SevenNet-0 (machine-learned potential) gives trigonal Ti6O [P-31c, No. 163] (-1% equibiaxial strain in (0001)) an atomic volume of 15.1 Å³/atom. In experiments on unstrained Ti6O (P-31c), the volume is 15.49 Å³/atom (diffraction). r²SCAN gives monoclinic Mg2NiSn2 [C2/m, No. 12] an electronic density of states N(EF) with SO coupling of 0.31 per eV per atom. HSE06 gives Hg3Zn5S6Te2 [P3m1] a calculated band gap of 0.61 eV. r²SCAN gives hexagonal TlCuO2 [P63/mmc, No. 194] (-1.5% equibiaxial strain in (0001)) an atomic volume of 15.0 Å³/atom. PBEsol gives hexagonal NbPd2Al [P63/mmc, No. 194] a density of states within about 0.4 eV of the Fermi energy of 0.598 states/eV per atom. PBEsol + spin-orbit coupling gives tetragonal BaNiSn3 [I4mm, No. 107] an a-axis resistivity at 300 K of 18 μΩ cm and a ρ (I ∥ c) at 300 K of 25 μΩ cm. r²SCAN gives the (101) surface of Sr2MgWO6 [I4/m] (ending in half a plane of Mg over O) a Mg surface-atom displacement along the outward normal, referenced to the slab center of -0.46 Å. r²SCAN predicts that BaCaO2 [Pnma] has a Fröhlich coupling constant α for electrons of 2.89, a polaron binding energy E_pol (electron) of 160 meV, a polaron-renormalized electron effective mass of 1.4 m_e, a hole Fröhlich parameter αh of 4.46, an Eb (hole polaron) of 251 meV and a mean energy of the longitudinal polar phonons of 53 meV. r²SCAN + spin-orbit coupling predicts that electrons in the conduction band of Dion–Jacobson CsNdTa2O7 [P4/mmm, No. 123] has a (PF/τ)_max (300 K) of 5.2 ×10¹⁰ W/(m K² s), a (PF/τ)_max (600 K) of 12 ×10¹⁰ W/(m K² s) and a (PF/τ)_max (900 K) of 22 ×10¹⁰ W/(m K² s). r²SCAN predicts that BaCa5Ag6 [Cmmm] has a mean Ba Bader volume of 28.2 Å³, a mean Ca Bader volume of 15.5 Å³ and a mean Ag Bader volume of 35.4 Å³. HSE06 gives cubic Tl4As3Bi [P-43m, No. 215] a density of states within about 0.2 eV of the Fermi energy of 0.060 states/eV per atom, an isotropic shear modulus μ (Hill approximation) of 18.89 GPa, a VRH-averaged elastic modulus E of 49.24 GPa, a C11 of 58.70 GPa, a C12 of 33.16 GPa and a C44 of 24.57 GPa. HSE06 gives orthorhombic Ga2AlN3 [C222, No. 21] a calculated band gap of 3.83 eV. In the lab, Ga2AlN3 (alloy, P63mc) shows a band gap of 4.09 eV (film, photoluminescence peak). r²SCAN+rVV10 gives monoclinic Cu(NH3)2CO3 [P21/c, No. 14] a formation energy relative to the convex hull of 44 meV/atom, an E_coh of 4.13 eV per atom and a ρ of 2.49 g cm⁻³. r²SCAN+rVV10 predicts that orthorhombic BaMgSnSb2 [Cmc21, No. 36] has a single-crystal elastic constant C11 of 72.7 GPa, a single-crystal elastic constant C12 of 34.1 GPa, a single-crystal elastic constant C13 of 25.5 GPa, a single-crystal elastic constant C22 of 65.1 GPa, a single-crystal elastic constant C23 of 14.0 GPa and a single-crystal elastic constant C33 of 40.3 GPa. HSE06 gives tetragonal ZrPt5Ag2 [I4/mmm, No. 139] a C33 of 221.6 GPa, a C44 of 83.69 GPa, a Poisson's ratio (Voigt–Reuss–Hill average) of 0.339, a polycrystalline longitudinal sound velocity of 4.085 km s⁻¹, a shear sound speed (polycrystalline) of 2.017 km s⁻¹ and a Debye temperature from elastic wave velocities of 266.2 K. r²SCAN predicts that TiCoSn [Pnma] (remark: metallic, and in good metals electrons carry most of the heat) has a ratio of bulk modulus to shear modulus of 2.16, a longitudinal wave velocity of 4.93 km s⁻¹, a S-wave velocity VS of 2.64 km s⁻¹, an average sound velocity of 2.94 km s⁻¹, a Debye temperature of 344 K and a minimum lattice contribution to the thermal conductivity of 0.87 W/m·K. SevenNet-0 (machine-learned potential) gives Mg4SSe3 [Pmmm] (remark: without LO-TO splitting) a top zone-centre optical mode of 270 cm-1. r²SCAN gives the (113) surface of tetragonal IrCu2Al7 [P4/mnc, No. 128] a work function of 4.34 eV. r²SCAN+rVV10 shifted to the HSE06 gap gives ZnGaAlTe3Se [P1] a refractive index in the long-wavelength limit of 2.77, an electronic dielectric constant of 7.66, a n at 589 nm of 3.08, a long-wavelength Δn of 0.062, a Δn(589 nm) of 0.142 and a lowest photon energy with direct absorption coefficient α_dir ≥ 1 μm⁻¹ of 2.54 eV. r²SCAN+rVV10 predicts that C17H13NOS2 [P-1] has a formation energy relative to the convex hull of 191 meV/atom, an E_coh of 5.19 eV per atom and a ρ of 1.50 g cm⁻³. HSE06 predicts that tetragonal ZrRu4Ga3 [P4/mmm, No. 123] (remark: without LO-TO splitting) has a top zone-centre optical mode of 261 cm-1. PET-OMat-S (machine-learned potential) predicts that tetragonal Sc4WMn5 [P4/mmm, No. 123] has a ΔHf of 0.04 eV per atom. r²SCAN gives L21 Ni2HfGa a mean Ni Bader volume of 14.0 Å³, a mean Hf Bader volume of 12.7 Å³ and a mean Ga Bader volume of 14.1 Å³. r²SCAN predicts that orthorhombic LaOsO3 [Pnma, No. 62] (remark: the magnetic order is undecided) has a maximum atomic magnetic moment μ_max of 0.50 μB, a spontaneous magnetization of 0.18 T, a magnitude of the spin polarisation P at the Fermi energy of 79 % and an energy of the lowest non-ferromagnetic order relative to the ferromagnetic state of 1 meV per magnetic atom. r²SCAN + spin-orbit coupling predicts that triclinic Zn2(BO3)(OH)·H2O [P1, No. 1] has a valence-band spin splitting of 6 meV and a conduction-band spin splitting of 0.00 meV. DD-r²SCANH predicts that InAlS2Se [Cmc21] (+3% biaxial strain in the (010) plane) has a calculated band gap of 2.63 eV. r²SCAN+rVV10 with HSE06 band edges predicts that substitutional Cl on the S site (Cl(S)) in monoclinic Ta2PdS6 [C2/m, No. 12] (4i site at (0.34, 0, 0.46)) has a transition level ε(+1/0) measured from the VBM of 0.29 eV and a transition level ε(+1/0) measured down from the CBM of 0.02 eV. r²SCAN predicts that the neutral Sr vacancy (V(Sr)) in orthorhombic SrMg2Pt [Cmcm, No. 63] (strontium-rich environment) has an unrelaxed defect formation energy of 2.51 eV and a net magnetic moment change Δμ of 0.0 μB. HSE06 predicts that rhombohedral La2PdI2 [R-3m, No. 166] has a calculated band gap of 0.00 eV. r²SCAN+U shifted to the HSE06 gap predicts that triclinic Li2Fe2TiO5 [P1, No. 1] has a calculated E_onset − Eg of 0.27 eV, a lowest photon energy with direct absorption coefficient α_dir ≥ 10 μm⁻¹ of 2.56 eV, an α at 589 nm (direct transitions only) of 0.36 per μm and a limiting efficiency of a 0.5-micrometre-thick solar cell based on the direct absorption spectrum of 16.7 %. r²SCAN gives Pd2CrSe4 [P4122] (remark: metallic, and in good metals electrons carry most of the heat) a ratio of bulk modulus to shear modulus of 4.29, a longitudinal wave velocity of 4.19 km s⁻¹, a S-wave velocity VS of 1.76 km s⁻¹, an average sound velocity of 2.00 km s⁻¹, a Debye temperature of 216 K and a minimum lattice contribution to the thermal conductivity of 0.57 W/m·K. r²SCAN+rVV10 gives rutile TaO2 [P42/mnm] a maximum Drude plasma frequency of 7.67 eV and a plasma frequency anisotropy ωp,max/ωp,mid of 2.5.